Simulation summary

We ran DFT-r2SCAN on ScSi2O6 (P3) (remark: the magnetic order is undecided) and found that its maximum atomic magnetic moment μ_max is 0.57 Bohr magnetons, its magnetisation μ0M is 0.05 T and its ferromagnetic stabilization energy relative to the lowest competing magnetic order is 0.0 meV per magnetic atom.

When monoclinic RhCo3 (C2/m) is calculated with DFT-r2SCAN, the maximum atomic magnetic moment μ_max is 2.14 Bohr magnetons, the magnetisation μ0M is 1.65 T, the magnitude of the spin polarization at the Fermi level is 60 % and the ferromagnetic stabilization energy relative to the lowest competing magnetic order is 67 meV per magnetic atom.

When monoclinic Nb2Ni3Pb3Li4O16 (C2/m) is calculated with r2SCAN+U, the maximum atomic magnetic moment μ_max is 1.68 Bohr magnetons, the magnetisation μ0M is 0.00 T and the ferromagnetic stabilization energy relative to the lowest competing magnetic order is -3 meV per magnetic atom.

When InPd2Ce (P63/mmc) is measured, the ordered moment is 0.11 μB (for Ce, In NMR and NQR in the antiferromagnetic state). When hexagonal InPd2Ce (P63/mmc) is calculated with DFT-r2SCAN (remark: the magnetic order is undecided), the maximum atomic magnetic moment μ_max is 0.96 Bohr magnetons, the magnetisation μ0M is 0.14 T and the magnitude of the spin polarization at the Fermi level is 34 %.

Measurements on MnGe (P213) find an ordered moment of 1.81 μB (for Mn, in a model of a helix of constant moment, at 1.8 K, by neutron diffraction, on a powder) and a saturation moment per atom of 1 μB (cubic B20 (FeSi type), ceramic, high-field magnetisation). When MnGe (P213) is calculated with DFT-PBEsol, the maximum atomic magnetic moment μ_max is 1.92 Bohr magnetons, the magnetisation μ0M is 0.85 T, the magnitude of the spin polarization at the Fermi level is 18 % and the ferromagnetic stabilization energy relative to the lowest competing magnetic order is 33 meV per magnetic atom.

When CoGa2O4 (Fd-3m) is calculated with DFT-HSE06, the maximum atomic magnetic moment μ_max is 2.53 Bohr magnetons, the magnetisation μ0M is 0.00 T and the ferromagnetic stabilization energy relative to the lowest competing magnetic order is -8 meV per magnetic atom.

We ran r2SCAN+U on Ni2WO5 (P21/c) and found that its maximum atomic magnetic moment μ_max is 1.69 Bohr magnetons, its magnetisation μ0M is 0.00 T and its ferromagnetic stabilization energy relative to the lowest competing magnetic order is -5 meV per magnetic atom.

When orthorhombic Co4Y3 (Immm) is calculated with DFT-r2SCAN, the maximum atomic magnetic moment μ_max is 1.54 Bohr magnetons, the magnetisation μ0M is 0.00 T, the magnitude of the spin polarization at the Fermi level is 0.00 % and the ferromagnetic stabilization energy relative to the lowest competing magnetic order is -49 meV per magnetic atom.

We ran DFT-r2SCAN on GdPdBi (F-43m) and found that its maximum atomic magnetic moment μ_max is 7.07 Bohr magnetons, its magnetisation μ0M is 0.00 T and its ferromagnetic stabilization energy relative to the lowest competing magnetic order is -9 meV per magnetic atom.

Experimentally, FeNaO2 (R-3m) has a saturation moment per atom of 1.25 μB (in a saturating field, pulsed-field magnetization to 25 T). Experimentally, FeNaO2 (β, Pna21) has an ordered moment of 4.2 μB (for Fe, 290 K). When orthorhombic FeNaO2 (Fdd2) is calculated with DFT-HSE06, the maximum atomic magnetic moment μ_max is 3.69 Bohr magnetons, the magnetisation μ0M is 0.00 T and the ferromagnetic stabilization energy relative to the lowest competing magnetic order is -334 meV per magnetic atom.

When orthorhombic V2MnO5 (Cmcm) is calculated with r2SCAN+U, the maximum atomic magnetic moment μ_max is 4.10 Bohr magnetons, the magnetisation μ0M is 0.00 T and the ferromagnetic stabilization energy relative to the lowest competing magnetic order is -7.4 meV per magnetic atom.

When orthorhombic Rh2Co (Pnma) is calculated with DFT-r2SCAN, the maximum atomic magnetic moment μ_max is 2.23 Bohr magnetons, the magnetisation μ0M is 0.97 T, the magnitude of the spin polarization at the Fermi level is 23 % and the ferromagnetic stabilization energy relative to the lowest competing magnetic order is 38 meV per magnetic atom.